Task: estimate the r2SCAN result for Cl1 F1 O1 Pb2 (space group Cmme, no. 67).
Answer: occupation n_3p per Cl atom 5.5, occupied Cl 3p band centre relative to the VBM -1.59 eV, occupation n_2p per F atom 5.6 and occupied F 2p band centre relative to the VBM -3.66 eV

Q: What does HSE06+D3(BJ) give for Bi1 Cl1 Se1 (space group P21/m, no. 11)?
A: The lowest optical-branch frequency at the BZ center (negative for an imaginary mode) is 37.21 cm^-1.

Q: What does r2SCAN give for Ge3 Si2 Y3 (space group P-62m, no. 189)?
A: The modulus of elasticity in shear is 50.1 GPa, the modulus of elasticity is 124 GPa, the Poisson's ratio is 0.24, the mass density is 5.38 g/cm^3, the bulk modulus −V(∂P/∂V) is 79.8 GPa and the universal elastic anisotropy (A_U) is 0.21.

Q: What does r2SCAN give for Pd15 Sn4 Zr1 (space group P4/mmm, no. 123)?
A: The bare Drude plasma energy is 2.25 eV, the smallest principal value of unscreened ħω_p is 1.61 eV, the plasmonic quality factor −ε_1/ε_2 at 633 nm is 0.18, the solar absorptance α_s (opaque) is 37 %, the T_lum (film thickness 10 nm) is 15 % and the hyperbolic window width is 0.00 eV.

Q: What does r²SCAN + spin-orbit coupling give for Fe1 Ga2 Mg1 Pd4 (space group P4/mmm, no. 123)?
A: The orbital moment μ_L of Pd for spins parallel to the c axis is 0.007 Bohr magnetons and the m_L(Pd) with spins along the a direction is 0.009 Bohr magnetons.

Task: estimate the HSE06@PBE result for cubic Cs2AgBiBr6 (+2.4% biaxial strain in (001), no Poisson relaxation).
Answer: computed energy gap 2.04 eV
Measurements on unstrained Cs2AgBiBr6 (double perovskite, Fm-3m) find a band gap of 1.95 eV (diffuse reflectance).

Q: What does r²SCAN+DMFT at 600 K with a fixed double counting give for Co1 Fe3 Li2 Nb2 P4 (space group P-42m, no. 111) (double counting: fixed, bands: r2scan, kelvin: 600)?
A: The magnetic-ion share of the DMFT DOS at the gap edge where that share is smaller (0 if gapless or if a wide band sets the gap) is 0.00 %.

Task: estimate the r2SCAN result for Mg2 S8 Sc1 Ti3 (space group R-3m, no. 166).
Answer: volume per atom 20.3 A^3/atom

Task: estimate the r²SCAN+rVV10 with HSE06 band edges result for Pbam PbZrO3(100) on Pn-3m Ag2O(110).
Answer: valence-band edge of PbZrO3 above that of Ag2O -0.53 eV and conduction-band edge of PbZrO3 above that of Ag2O 1.98 eV

Task: estimate the r2SCAN result for Sr2GaGe (space group P21/m).
Answer: occupation n_4s per Ga atom 1.4, occupied Ga 4s band center relative to the Fermi level -5.66 eV, occupation n_4p per Ga atom 2.8, occupied Ga 4p band center relative to the Fermi level -1.40 eV, occupation n_4s per Ge atom 1.5 and occupied Ge 4s band center relative to the Fermi level -7.92 eV

Q: What does an estimate of Ce³⁺'s light (r²SCAN+U ΔSCF and a learned potential's force constants, scaled to measurement) give for Ba2(BO3)I (space group P-3m1)?
A: The estimated E_em (Ce³⁺, 5d→4f) is 3.06 eV.

Q: What does r²SCAN+rVV10 give for Rb3 Sb1 Se4 (space group Pnma, no. 62)?
A: The electron effective mass along [010] is 0.37 m_0, the electron effective mass along a is 0.72 m_0 and the c-axis electron effective mass is 0.82 m_0.

Q: What does r2SCAN give for Gd3 Li4 Pb4 (space group Immm, no. 71)?
A: The electric field gradient (EFG) V_zz at lithium nuclei is 0.04 ×10²¹ V/m², the Li quadrupolar asymmetry parameter η_Q is 0.13, the Li quadrupolar coupling magnitude is 0.043 MHz and the highest NQR transition frequency for Li is 0.021 MHz.

Q: What does r2SCAN give for Co2GeS4 (space group Fd-3m)?
A: The Drude plasma energy ħΩ_p is 2.77 eV, the √⟨v_F²⟩ is 3.63 ×10⁵ m/s, the resistivity–mean free path product (ρλ) is 24.8 ×10⁻¹⁶ Ω m² and the spin polarization of the current is 71 %.

Task: estimate the r²SCAN+rVV10 with dielectric-dependent hybrid r²SCAN band edges result for the tetragonal InGaAs2(100) [zincblende (110)]/cubic CdSe(110) heterointerface (remark: not checked against measurements).
Answer: valence-band edge of InGaAs2 above that of CdSe 1.06 eV and conduction-band edge of InGaAs2 above that of CdSe -0.10 eV

Task: estimate the HSE06 + spin-orbit coupling result for electrons in K2NiF4-type Sr2ZrO4.
Answer: Seebeck coefficient at 600 K and a carrier concentration of 1e+18 cm⁻³ -582 μV K⁻¹, Seebeck coefficient at 600 K and a carrier concentration of 1e+19 cm⁻³ -384 μV K⁻¹, Seebeck coefficient at 600 K and a carrier concentration of 1e+20 cm⁻³ -188 μV K⁻¹ and Seebeck coefficient at 600 K and a carrier concentration of 1e+21 cm⁻³ -35 μV K⁻¹

Q: What does r²SCAN with HSE06 band edges give for a PdTe2 contact on 4H-SiC(0001) (remark: this method failed its lab check)?
A: The n-SBH is 1.18 eV and the p-SBH is 1.96 eV.

Q: What does r²SCAN+U give for Mn1 Ni2 O8 Pt1 (space group P2/m, no. 10)?
A: The average phonon frequency is 389 cm^-1, the Debye temperature from the mean phonon frequency is 746 K, the largest gap in the phonon spectrum is 14 cm^-1, the ZPE is 72.3 meV per atom and the constant-volume specific heat (Cv, 298 K) is 0.445 kJ/(kg K).

Task: estimate the rev-vdW-DF2 result for ScGe2SbTe5 (space group P3m1) (remark: doubtful: two programs disagree under rev-vdW-DF2).
Answer: m_e* 0.24 m_0

Q: What does r2SCAN give for the (100) surface plane of Cr3 Ge1 N1 (space group P-421m, no. 113) (terminated by Cr over CrGeN)?
A: The E_vac − E_F is 3.57 eV.

Q: What does PBEsol give for γ-CsPbI3 (space group Pnma, no. 62) (uniaxially strained by -2.4% along [100]) (remark: without LO-TO splitting)?
A: The highest phonon wavenumber at q = 0 (without LO–TO splitting) is 116 cm^-1.

Task: estimate the r2SCAN result for Al6 Au1 Ba2 Si4 (space group R-3m, no. 166).
Answer: Drude plasma energy ħΩ_p 2.20 eV, √⟨v_F²⟩ 5.05 ×10⁵ m/s, resistivity–mean free path product (ρλ) 55.7 ×10⁻¹⁶ Ω m², minimum plasma frequency 1.53 eV, max. plasma freq. 2.46 eV and ρλ product along the best axis 45.0 ×10⁻¹⁶ Ω m²

Task: estimate the r2SCAN result for the (0001) surface of Hf9Mo4Si (space group P63/mmc) (ending in Mo over 3 Hf).
Answer: E_vac − E_F 3.46 eV

Q: What does r2SCAN give for NaBiWMoO8 (space group I-4)?
A: The E_hull is 1 meV per atom, the cohesive energy per atom is 5.41 eV per atom, the mass density is 6.71 g/cm^3 and the SOC-corrected formation energy is -2.051 eV per atom.